Computed values

compound; space group; system; functional; remark; result; experiment
Sn₃SrO₄; No. 190; -; r2SCAN; -; "bulk modulus divided by modulus of rigidity 1.91; compressional wave velocity 3.59 km s⁻¹; S-wave velocity VS 1.99 km s⁻¹; mean acoustic wave velocity 2.22 km s⁻¹; characteristic Debye temperature Θ 251 K; κ_min 0.61 W/(m K)"; -
MoO₂; No. 225; -; r²SCAN+U; -; "Curie temp. 144 K; T_MFA 205 K; θCW 205 K; spin wave (SW) bandwidth WSW 85 meV; spin-wave stiffness 60 meV Å²; micromagnetic exchange stiffness 1.6 pJ/m"; -
P63/mmc Nd(0001) on C2 Ni5Ge3(001); -; -; r²SCAN+rVV10; -; "work of separation (WoS) 3.39 J m-2; shortest interfacial contact distance 2.59 Å; contact potential difference V_CPD -1.39 eV"; -
RhZrHf₂; No. 123; -; rVV10; -; lowest optical phonon frequency at Γ (imaginary shown as negative) 82.04 cm^-1; -
InRh₂Ca₈; No. 5; -; r2SCAN; -; "electric field gradient Vzz at In 5.45 ×10²¹ V/m²; In-site field-gradient asymmetry parameter 0.43; In quadrupolar coupling magnitude 102 MHz; position of the highest-frequency peak in the indium NQR spectrum 16.7 MHz"; -
AuPd₅(100); No. 12; d_slab = 9.0 Å; MACE-MPA-0 (machine-learned potential); -; surface energy 1.25 J m-2; -
MoTeSe; No. 58; -; r²SCAN+rVV10; -; total magnetic moment per atom 0.00 μB/atom; -
V2SnC; R-3m; -; r²SCAN + spin-orbit coupling; -; "anisotropy constant K 0.49 MJ/m³; magnetocrystalline energy 0.084 meV per magnetic atom"; -
AlPt₄Fe₃; No. 47; -; r2SCAN; -; total magnetic moment per atom 1.33 μB/atom; -
NH4NaPO3F·H2O; Pc; -; r²SCAN+rVV10; -; "NN O–H separation 0.97 Å; NN N–H separation 1.03 Å; NN P–O separation 1.51 Å; NN P–F separation 1.61 Å; NN Na–O separation 2.27 Å"; -
Ga₄S₄TeSe; No. 44; -; LDA; -; orientationally averaged effective hole mass (harmonic average) 1.840 m₀; -
BaLaPb6; P4/mmm; -; r2SCAN; -; "vF (rms) 8.14 10⁵ m/s; a-axis plasma frequency 5.46 eV; unscreened plasma frequency along b 5.46 eV; c-axis plasma energy ħω_p 5.84 eV"; -
MnCs₂SiSe₄; No. 70; -; r²SCAN+rVV10 shifted to the HSE06 gap; -; "refractive index along the a axis at 589 nm 2.22; refractive index n along [010] at λ = 589 nm 2.09; RI at 589 nm (along c) 2.09"; -
Al₂Be₃Rh₄Co₂; No. 107; -; r2SCAN; -; "density ρ 8.09 g/cm³; E_compound − E_competing phases 37 meV/atom; energy of cohesion 5.21 eV per atom; N(EF) 0.30 per eV per atom"; -
BaSrCa2Ni4Si4; I4mm; -; OFR2; -; mean atomic volume 21.7 A^3/atom; -
AlAuCu₂S₄; No. 121; -; r2SCAN; -; "imaginary part of the interband dielectric function at 3 eV 0.25; imaginary part of the interband dielectric function at 5 eV 5.7"; -
BiIrSr₂N; No. 123; -; r²SCAN+rVV10; -; "imaginary part of the interband dielectric function at 3 eV 8.0; imaginary part of the interband dielectric function at 5 eV 5.9"; -
K4CdAs2; R-3m; -; r²SCAN + spin-orbit coupling; The undoped crystal's own electrons and holes change the coefficient by 10 μV/K or more up to 10¹⁹ per cm³ at 900 K, and the second set's often at heavier doping and lower temperature too. Those values, of which some even have their sign reversed, hang on the gap, and on giving electrons and holes the same relaxation time. r2SCAN usually makes a gap too narrow. HSE06 gives these bands a gap of 1.28 eV; "Seebeck coefficient S of the undoped material at 600 K -744 μV/K; Seebeck coefficient S of the undoped material at 900 K -510 μV/K"; -
Co₇Hf₂; No. 69; -; r²SCAN + spin-orbit coupling; -; "anisotropy constant K 2.24 MJ/m³; magnetocrystalline energy 0.23 meV per magnetic atom; anisotropy field 5.7 T; hardness parameter κ 1.71; theoretical limit of the magnetic energy product (BH)_max 192 kJ/m³; spin part of the magnetisation 0.98 T"; -
RhCuK₂Cl₆; No. 225; -; r2SCAN; -; position of the highest-frequency peak in the chlorine NQR spectrum 21.2 MHz; -
GeTe; P213; -; r²SCAN+rVV10; -; bulk modulus 23 GPa; GeTe (R3m): bulk modulus = 36.7 GPa (resonant ultrasound spectroscopy at room temperature)
RhYBa₃O₆; No. 167; positive charge carriers (holes); r²SCAN + spin-orbit coupling; The holes are so heavy that they may hop rather than move in bands, which the calculation assumes; "Seebeck coefficient at 300 K and a carrier concentration of 1e+18 cm⁻³ 785 μV/K; Seebeck coefficient at 300 K and a carrier concentration of 1e+19 cm⁻³ 587 μV/K; Seebeck coefficient at 300 K and a carrier concentration of 1e+20 cm⁻³ 388 μV/K; Seebeck coefficient at 300 K and a carrier concentration of 1e+21 cm⁻³ 187 μV/K"; -
Al₄BaSe₇; No. 7; -; PBE; -; "lattice parameter a 7.737 Å; length of lattice vector b 6.641 Å; c-axis lattice parameter 14.989 Å; β angle 120.95 deg"; -
Co₄V₃B₇; No. 63; -; r2SCAN; -; "average Bader charge of V 1.34 e; average Bader charge of Co -0.05 e; average Bader charge of B -0.55 e"; -